Computed values

Within r2SCAN+D3(BJ), Te2As2Se [C2/m, monoclinic] is found to have a V/N of 26.5 Å³ per atom.
Within PET-OMAD-S+D3(BJ) (machine-learned potential), ordered AlP0.5Sb0.5 [R3m, rhombohedral] is found to have a V/N of 23.8 Å³ per atom.
LuGaTe3 [Cmc21, orthorhombic] was studied in r2SCAN+D3(BJ)-ATM, where its V/N equals 33.1 Å³ per atom.
Within HSE06+D3(BJ), Bi3SbS4Br4 [P1, triclinic] is found to have a V/N of 26.2 Å³ per atom.
YCuSe2 [P3m1] was studied in r²SCAN, where its V/N equals 23.1 Å³ per atom.
MnSn2SbSe5 [Cmc21, orthorhombic] was studied in r2SCAN+rVV10, where its V/N equals 25.6 Å³ per atom.
Within GGA-PBEsol, NiIrGe2 [P21/c, monoclinic] (-0.75% biaxial strain in the (001) plane) is found to have a V/N of 14.2 Å³ per atom.
Within r²SCAN, Zr4Si4As2SeS [P4/nmm] is found to have a V/N of 18.0 Å³ per atom.
Au4B [R-3m, rhombohedral] was studied in r²SCAN, where its V/N equals 16.3 Å³ per atom.
MgCdZn2Se4 [I-42m] was studied in vdW-DF2, where its V/N equals 27.7 Å³ per atom.
Bi2TeO6 [Cmce, orthorhombic] (+2% uniaxial strain along [010]) was studied in r²SCAN, where its V/N equals 13.6 Å³ per atom.
Within GGA-PBEsol, Ca4PCl5 [C2/m, monoclinic] (+1% uniaxial strain along [100]) is found to have a V/N of 26.9 Å³ per atom.
Ti2CuAs3 [P-4m2, tetragonal] was studied in r²SCAN, where its V/N equals 16.1 Å³ per atom.
Cd(SeH)Br [C2/m, monoclinic] was studied in r2SCAN+rVV10, where its V/N equals 26.1 Å³ per atom.
Within r²SCAN, Hf2Ir2Co2InZn [P-4m2, tetragonal] is found to have a V/N of 15.7 Å³ per atom.
Within r²SCAN, β-PbTeO3 is found to have a V/N of 17.3 Å³ per atom. In the lab, PbTeO3 (C2/c) shows a volume of 17.46 Å³/atom (295 K, diffraction).
Zn4Hg2Se4TeS [Cm, monoclinic] was studied in r²SCAN, where its V/N equals 25.2 Å³ per atom.
Within r2SCAN+D3(BJ), C18H12N2S2 [P-1] is found to have a V/N of 10.4 Å³ per atom.
GaAl3N3Sb [Amm2] was studied in GGA-PBEsol, where its V/N equals 14.1 Å³ per atom.
LiBa2NTe [P4/mmm, tetragonal] was studied in PET-OMAD-S (machine-learned potential), where its V/N equals 26.7 Å³ per atom.
purple plague (AuAl2) was studied in PET-OMat-S (machine-learned potential), where its V/N equals 18.5 Å³ per atom. Measurements on it find a volume of 18.00 Å³/atom (diffraction).
Ti5VRhNi [Pmm2, orthorhombic] was studied in r²SCAN, where its V/N equals 14.8 Å³ per atom.
ZrNi2Sn [Fm-3m] was studied in r²SCAN, where its V/N equals 15.4 Å³ per atom. Experiment gives it a volume of 15.45 Å³/atom (diffraction).
ordered W0.5Mo0.5O3 [R3, rhombohedral] was studied in r²SCAN, where its V/N equals 13.5 Å³ per atom.
Within PET-OMat-S (machine-learned potential), Au4Ag5 [I4/mmm] is found to have a V/N of 17.8 Å³ per atom.
Y2TiPt3Si4 [P-4m2] was studied in r²SCAN, where its V/N equals 17.4 Å³ per atom.
SrCoN [P42/mmc, tetragonal] was studied in r²SCAN, where its V/N equals 16.9 Å³ per atom.
Within r2SCAN+rVV10, YTeF [P4/nmm] is found to have a V/N of 20.5 Å³ per atom.
Ba2Pd3Ag [R-3m] was studied in r²SCAN, where its V/N equals 22.4 Å³ per atom.
Si2CSn [Fmm2, orthorhombic] was studied in PET-OMAD-S (machine-learned potential), where its V/N equals 18.5 Å³ per atom.
GdO(NO3) [Aem2, orthorhombic] was studied in r2SCAN+rVV10, where its V/N equals 12.3 Å³ per atom.
In31Bi29O [Cm, monoclinic] was studied in r2SCAN+rVV10, where its V/N equals 30.1 Å³ per atom.